BEEF-vdW predicts that ScNb2B6 in P6/mmm has a lowest optical phonon at the zone centre (negative if imaginary) of 231.9 cm⁻¹.
DFT-r2SCAN predicts that the copper niobium fluoride CuNbF6 in R-3, rhombohedral has a mean electron effective mass of 8.00 m_e.
DFT-r2SCAN gives the potassium fluoride K2F13 in P-1, triclinic an electron density of states mass of 11 m_e, an effective density of conduction states at 300 K of 9.3e+20 per cm³, a distance to the next conduction band of its spin of 0.54 eV, a distance to the conduction bottom of the other spin of 0.58 eV, a hole mass of 14 m_e and a hole density of states mass of 15 m_e.
B3LYP predicts that Ba7LuTa16O48 in Cm has a volume of 16 Å³/atom.
When MgCr2O4 (Fd-3m) is measured, a = 8.333 Å (diffraction). optB86b-vdW gives MgCr2O4 in Fd-3m a lattice constant a of 8.340 Å.
rev-vdW-DF2 gives CCl4 in Fdd2 a formation energy of -0.3 eV/atom.
r²SCAN with HSE06 band edges predicts that Na_{Ca} in calcium pyroselenite (CaSe2O5) in Pbca, orthorhombic (growth conditions most conducive to defect formation) has a formation energy with Fermi level at valence band top (charge +2) of 0.62 eV, a formation energy with Fermi level at valence band top (charge 0) of 1.09 eV and a formation energy with Fermi level at valence band top (charge -1) of 2.26 eV.
DFT-r2SCAN predicts that intermetallic BaPtGa2 (010) in Cmcm, orthorhombic (terminated by Ba over 2 Ga) has a tensile surface stress averaged over directions of 0.6 N/m.
TASK predicts that the rubidium lithium gold hydride Rb2LiAuH6 in I4/mmm, tetragonal has a mean electron effective mass of 1.28 m_e.
DFT-r2SCAN gives Ba2Sr(BO3)2 in C2/m, monoclinic (at T = 300 K) a median free path (heat carriers) of 20 nm, a median speed (heat carriers) of 2.5 km/s and a median lifetime (heat carriers) of 6.2 ps.
DFT-r2SCAN gives ScAg3Zn8 in Pm-3m a formation energy of -0.1 eV/atom.
PET-OMAD-S (machine-learned potential) gives Sr2SeH2 in I4/mmm (remark: without LO-TO splitting) a highest zone-center phonon frequency of 935 cm-1.
r²SCAN + spin-orbit coupling gives electrons in RhSi in Pnma (remark: The undoped crystal's own electrons and holes change the coefficient by 10 μV/K or more up to 10²¹ per cm³ at 300 K, up to 10²¹ at 600 K and up to 10²¹ at 900 K, and the second set's often at heavier doping and lower temperature too. Those values hang on the overlap, and on giving electrons and holes the same relaxation time. HSE06 gives these bands no gap) a highest power factor over relaxation time (300 K) of 3.0 ×10¹⁰ W/(m K² s), a highest power factor over relaxation time (600 K) of 5.9 ×10¹⁰ W/(m K² s) and a highest power factor over relaxation time (900 K) of 8.9 ×10¹⁰ W/(m K² s).
DFT-r2SCAN predicts that V2CrIr9 in P4/mmm has a magnetisation of 0.13 T and a spin polarisation at Fermi level of 42 %.
HSE06+BSE gives NaBaSF in P4/nmm, tetragonal (under uniaxial strain of +2.4% in the [001] direction) a refractive index at 589 nm with excitons of 2.117.
DFT-r2SCAN predicts that Be2Sn2AsP3 in C2 has a field gradient Vzz (As) of -20.3 ×10²¹ V/m², a field gradient's asymmetry (As) of 0.39, a quadrupole coupling size (As) of 153 MHz and a highest NQR line (As) of 78.4 MHz.